Simulation summary

[DFT (r2SCAN)] amorphous Si3N4, Co interstitial defect, averaged over sites (remark: the same calculation in HSE06 failed its lab check in oxides; a learned potential made the glass): (+3/+2) CTL above the VBM = -0.74 eV, (+2/+1) CTL above the VBM = 0.28 eV, (+1/0) CTL above the VBM = 1.61 eV
[DFT (r2SCAN)] Hf6Co4Cu5Au (Amm2), at 4 GPa: lattice constant a = 6.302 Å, b-axis lattice constant = 11.57 Å, unit-cell parameter c = 6.629 Å, ρ = 12.52 g/cm3, average distance from each atom to its closest neighbor = 2.541 Å, distance from copper to the closest atom in its first coordination shell = 2.549 Å
[DFT (r2SCAN)] ZnAlB4 (P6/mmm): V/N = 8.7 Å³ per atom
[DFT (r2SCAN)] InCa2S4 (P-1, No. 2): elastic modulus c11 = 57.8 GPa, elastic modulus c12 = 23.7 GPa, elastic modulus c13 = 26.9 GPa, elastic modulus c22 = 68.1 GPa, elastic modulus c23 = 23.9 GPa, elastic modulus c33 = 76.3 GPa
[HSE06 + spin-orbit coupling] SnZrF6 (P2/c, No. 13), holes: (PF/τ)_max (300 K, abs(S) ≥ 100 μV/K) = 6.3 ×10¹⁰ W/(m K² s)
[the study of a defect (r²SCAN, against HSE06's band edges)] Ca6Ge2O (P21/c), interstitial F: energy of formation of the defect with the Fermi energy at the gap centre, in the growth limit that favours it = 0.15 eV, energy to form the interstitial from its elemental reservoir at a mid-gap Fermi level = -6.21 eV
[DFT (r2SCAN)] CuTbB5O10 (Ibam, No. 72), at a temperature of 600 K: frequency at which the normalised accumulated lattice thermal conductivity reaches 50% = 99 1/cm, frequency at which the normalised accumulated lattice thermal conductivity reaches 90% = 715 1/cm
[DFT (PBEsol)] ZnTe (F-43m, No. 216), (001) biaxial strain, ε = -0.5% (remark: without LO-TO splitting): highest phonon wavenumber at q = 0 (without LO–TO splitting) = 183 1/cm; vs measured: unstrained ZnTe (F-43m): highest zone-centre phonon 176.8 cm⁻¹ (inelastic neutron scattering at room temperature)
[r²SCAN+U] NpBaO3 (Pnma, No. 62): O 2p orbital occupancy per atom = 4.9, occupied O 2p band center relative to the valence band maximum = -2.98 eV
[r²SCAN+rVV10] Tm(NO3)3 (P21/c), (201) surface, ending in 2 O (out of 5 O) over O (out of TmNO2), NO (out of N2O), N (out of N2O), Tm (out of TmNO2), 2 O (out of 5 O), O, 3 O (out of 5 O), NO2 (out of TmNO2), NO (out of N2O), N (out of N2O), TmNO (out of TmNO2), 3 O (out of 5 O) and O, from the bulk band edges (remark: 4f levels left out): surface IP = 8.03 eV
[r²SCAN+rVV10] MgPdF6(01-12) on an AlPO4(10-10) substrate: shortest interatomic distance across the interface = 1.76 Å, interfacial dipole = 0.98 eV
[DFT (r2SCAN)] HgCuAgSiSe4 (I-4, No. 82): Ag-projected mean phonon frequency = 76 1/cm, Cu-projected mean phonon frequency = 116 1/cm, Hg-projected mean phonon frequency = 53 1/cm, Si-projected mean phonon frequency = 341 1/cm, Se-projected mean phonon frequency = 152 1/cm
[DFT (r2SCAN)] Rh2VHf3 (P4/mmm, No. 123): D(E_F) with spin-orbit interaction = 0.67 per eV per atom, E_coh with spin-orbit coupling = 6.18 eV atom⁻¹
[DFT (r2SCAN)] Zn3RhCa2 (R-3m, No. 166): unscreened Drude plasma energy = 4.56 eV, smallest principal value of unscreened ħω_p = 3.72 eV, lowest bulk plasmon energy = 11.68 eV, plasmonic quality factor −ε_1/ε_2 at 633 nm = 0.66, α_s (opaque sample) = 33 %, T_vis of a 10 nm film = 32 %
[r²SCAN+rVV10] Bi2In5Te (Cm, No. 8): small-sphere absorption in water over the 400–700 nm range = 9.6 μm²/μm³, small-sphere absorption in water over the 700–1350 nm range = 3.1 μm²/μm³
[hybrid DFT (HSE06)] AlTe (P63/mmc, No. 194): calculated E_g = 1.94 eV
[DFT (r2SCAN)] RhCr5V6 (Immm, No. 71): ρ = 7.21 g/cm3
[DFT (r2SCAN)] Sm2BaO4 (Pnma, No. 62), at a temperature of 300 K: frequency at which the normalised accumulated lattice thermal conductivity reaches 50% = 54 1/cm, frequency at which the normalised accumulated lattice thermal conductivity reaches 90% = 130 1/cm
[r²SCAN + spin-orbit coupling] FeMnLaC2 (I-4m2, No. 119): iron orbital moment m_orb for S ∥ a = 0.035 Bohr magnetons
[DFT (r2SCAN)] TaSi2 on Si(110), with segregated In: areal energy density of the interface = 1.61 J/m2
[DFT (r2SCAN)] HfSiO4 (I41/amd), La on Hf's site next to interstitial H: (0/-2) CTL above the VBM = 4.13 eV
[DFT (r2SCAN)] ScRhIn4Ga (P4/mmm): DOS at the Fermi level = 0.33 per eV per atom
[AM05] Zn3CdGe2Pb2As8 (C2, No. 5): DOS within ~0.4 eV of E_F = 0.159 states/eV per atom
[hybrid DFT (HSE06)] Co2Fe13 (C2/m, No. 12): magnetic moment = 2.69 μB/atom